{"formula": "orthorhombic intermetallic NbCu2", "sg": "Immm, orthorhombic", "xc": "HSE06", "volume per atom [Å^3/atom]": 14}
{"formula": "trigonal magnesium bromide", "sg": "P-3m1, trigonal", "xc": "r2SCAN+rVV10", "volume per atom [Å^3/atom]": 26}
{"formula": "tetragonal LaSi2Al2", "sg": "I4/mmm, tetragonal", "xc": "PBEsol", "volume per atom [Å^3/atom]": 19}
{"formula": "rhombohedral iron rhodium", "sg": "R-3m, rhombohedral", "lab value": "FeRh (Pm-3m): volume = 13.41 Å³/atom (diffraction)", "xc": "r²SCAN", "volume per atom [Å^3/atom]": 13}
{"formula": "orthorhombic intermetallic Pd6CuAu2Zn3", "sg": "Cmmm, orthorhombic", "case": "at 20 GPa", "xc": "HSE06", "volume per atom [Å^3/atom]": 13}
{"formula": "CuPd2Sn", "sg": "Fm-3m", "xc": "BEEF-vdW", "volume per atom [Å^3/atom]": 16}
{"formula": "Ag4InGa3Sb4", "sg": "Pm", "xc": "SG4", "volume per atom [Å^3/atom]": 21}
{"formula": "Y8O11", "sg": "P212121", "case": "no spin", "xc": "r²SCAN", "volume per atom [Å^3/atom]": 16}
{"formula": "monoclinic platinum silver nickel silicide (Pt2AgNiSi4)", "sg": "Pm, monoclinic", "xc": "PBEsol", "volume per atom [Å^3/atom]": 15}
{"formula": "orthorhombic intermetallic YNiAlGa", "sg": "Cmc21, orthorhombic", "xc": "PBEsol", "volume per atom [Å^3/atom]": 17}
{"formula": "cubic calcium lanthanum arsenide (Ca3LaAs3)", "sg": "P213, cubic", "xc": "r2SCAN+rVV10", "volume per atom [Å^3/atom]": 26}
{"formula": "Sn2PbTe3", "sg": "C2/c", "xc": "r²SCAN", "volume per atom [Å^3/atom]": 33}
{"formula": "monoclinic rubidium lead vanadium bromide (RbPbVBr6)", "sg": "C2, monoclinic", "xc": "r2SCAN+U+rVV10", "volume per atom [Å^3/atom]": 36}
{"formula": "rhombohedral cadmium cyanamide", "sg": "R-3m, rhombohedral", "case": "-0.8% biaxial strain in the (11-20) plane", "lab value": "unstrained CdCN2 (R-3m): volume = 13.10 Å³/atom (diffraction)", "xc": "SevenNet-l3i5+D3(BJ) (machine-learned potential)", "volume per atom [Å^3/atom]": 13}
{"formula": "tetragonal hafnium platinum silicide (HfPt5Si)", "sg": "P4/mmm, tetragonal", "xc": "r²SCAN", "volume per atom [Å^3/atom]": 16}
{"formula": "GeI3", "sg": "R-3", "case": "at 2 GPa", "xc": "HSE06+D3", "volume per atom [Å^3/atom]": 38}
{"formula": "orthorhombic intermetallic YMg4Ru", "sg": "Cmmm, orthorhombic", "xc": "r²SCAN", "volume per atom [Å^3/atom]": 22}
{"formula": "YIn2S4", "sg": "Imma", "xc": "r2SCAN+rVV10", "volume per atom [Å^3/atom]": 25}
{"formula": "Li2MgGeTe4", "sg": "I-4", "xc": "PET-OMat-S (machine-learned potential)", "volume per atom [Å^3/atom]": 32}
{"formula": "NpB2C", "sg": "R-3m", "xc": "r²SCAN", "volume per atom [Å^3/atom]": 11}
{"formula": "trigonal intermetallic DyMg2Ir3", "sg": "P-3m1, trigonal", "xc": "PBEsol", "volume per atom [Å^3/atom]": 16}
{"formula": "tetragonal silver copper titanium sulfide (Ag2Cu2TiS4)", "sg": "I-42m, tetragonal", "case": "no spin", "xc": "r2SCAN+rVV10", "volume per atom [Å^3/atom]": 20}
{"formula": "tetragonal intermetallic Ti8Mo2NiPt", "sg": "I4/mmm, tetragonal", "case": "+1.5% biaxial strain in the (100) plane", "xc": "BEEF-vdW", "volume per atom [Å^3/atom]": 16}
{"formula": "rhombohedral barium lanthanum hafnium oxide (BaLa2HfO6)", "sg": "R3, rhombohedral", "xc": "PBEsol", "volume per atom [Å^3/atom]": 17}